{"formula": "TaNb3As2P2", "sg": "Cm", "case": "(001)-plane biaxial strain: -1.2%", "xc": "r2SCAN", "lattice constant a [Å]": 11.94, "lattice constant b [Å]": 3.347, "lattice constant c [Å]": 6.868, "density [g/cm³]": 8.455, "mean distance to the nearest neighbour [Å]": 2.543, "shortest distance from Nb to its first shell of neighbours [Å]": 2.515}
{"formula": "pyrite-type silicon diarsenide", "sg": "Pa-3", "xc": "SCAN", "lattice constant a [Å]": 6.028, "measured": "a = 6.023 Å (diffraction)"}